Calculated properties

| crystal | space group | system | method | result | expt. |
|---|---|---|---|---|---|
| Rb2HgSnTe4 | No. 121 | - | AMSET without the carriers' screening of phonons (r²SCAN's bands fitted to HSE06's, with spin-orbit coupling) | electron mobility at 900 K (AMSET) 24 cm2/V·s; maximum n-type power factor at 900 K (AMSET) 4.3 μW/(cm K²); AMSET thermopower at n = 10¹⁹ cm⁻³ and T = 900 K -292 μV K⁻¹; peak dimensionless figure of merit for electron carriers at 900 K with an assumed phonon thermal conductivity κph 0.32; μe (AMSET, 900 K, second-best axis) 23 cm2/V·s; electron POP scattering rate at 900 K (undoped crystal) 199.1 per ps | - |
| EuRh2 | No. 227 | - | DFT (PBEsol) | majority-spin plasma energy 2.3 eV; majority-spin DOS at EF 1.64 per eV per atom; majority-spin electron–phonon coupling constant λ 0.43; spin-resolved λtr for the majority channel 0.53; minority-spin plasma energy 3.3 eV; minority-spin DOS at EF 0.24 per eV per atom | - |
| CrRh12Pt3 | No. 123 | - | r²SCAN+SOC | magnetic anisotropy constant K 0.96 MJ/m³; magneto-crystalline anisotropy energy E_MCA 1.3 meV per magnetic atom | - |
| TaPtTe2 | No. 14 | - | r²SCAN+rVV10 | principal component of the electric field gradient at the tantalum site -19.8 ×10²¹ V/m²; asymmetry parameter of the electric field gradient at Ta 0.77; absolute value of eQV_zz/h at the tantalum nucleus 1521 MHz; frequency of the uppermost Ta NQR line 305 MHz | - |
| LaLuB2O6 | P-1 | - | an estimate of Ce³⁺'s light (r²SCAN+U ΔSCF and a learned potential's force constants) | estimated ΔE_Stokes(Ce³⁺) 0.16 eV; predicted full width at half maximum of each of the two Ce³⁺ emission sub-bands at 300 K 163 meV | - |
| Co2TaAl | No. 225 | - | DFT (r2SCAN) | total magnetic moment per atom 0.50 μB/atom | saturation moment per atom 0.375 μB (L2_1) |
| MnTl2SnPo4 | I-42m | - | r²SCAN+rVV10 shifted to the HSE06 gap | static refractive index n(0) 3.98; high-frequency dielectric constant ε∞ 15.8; index of refraction n for 589 nm light 4.11; birefringence in the long-wavelength limit 0.223; birefringence at 589 nm 0.081; direct optical absorption onset E_onset at 1 μm⁻¹ 0.90 eV | - |
| HfO2 | No. 29 | interstitial oxygen (O_i) | DD-RSH-CAM | (0/+2) level relative to the valence band maximum 1.65 eV; (0/+2) level's depth below the conduction band minimum 5.53 eV; (-2/0) level relative to the valence band maximum 3.07 eV; (-2/0) level's depth below the conduction band minimum 4.12 eV | - |
| Ba2MgPd3Sb4 | No. 115 | - | r²SCAN+rVV10 | nearest-neighbour bond length d(Pd–Sb) 2.71 Å; nearest-neighbour bond length d(Mg–Sb) 2.83 Å; nearest-neighbour bond length d(Ba–Sb) 3.59 Å | - |
| LiCa2PuS4 | No. 10 | - | DFT (r2SCAN) | enthalpy of formation -2.16 eV/atom | - |
| Pt6Ga8Al | No. 148 | - | DFT (r2SCAN) | mean imaginary part of the interband dielectric function from 800 to 2500 nm 17 | - |
| CaLa4Pt4 | No. 87 | - | DFT (r2SCAN) | DOS(EF) (with SOC) 0.66 per eV per atom; cohesive energy including spin-orbit coupling 5.29 eV/atom | - |
| ordered Zr0.5Ti0.5IrSb | No. 6 | - | DFT (r2SCAN) | Pugh ratio (K/G) 2.26; longitudinal speed of sound 5.01 km/s; transverse speed of sound 2.65 km/s; Debye velocity 2.96 km/s; Debye temp. 323 K; minimum lattice thermal conductivity 0.77 W/(m K) | - |
| Y2CuGa2(100) surface | No. 12 | top layer Ga (out of YGa), then Y (out of YGa) and Ga | DFT (r2SCAN) | isotropic surface stress f (tensile positive) 0.4 N/m | - |
| AsOF | No. 2 | at 4 gigapascals | SevenNet-l3i5+D3(BJ) (machine-learned potential) | volume per atom 13.0 Å3/atom | - |
| BaSnF6 | No. 148 | neodymium replacing barium (NdBa) | r²SCAN with HSE06 band edges | number of unpaired electrons outside 4f shells in charge state +1 0.00; number of unpaired electrons outside 4f shells in charge state 0 1; number of unpaired electrons outside 4f shells in charge state -1 0.00 | - |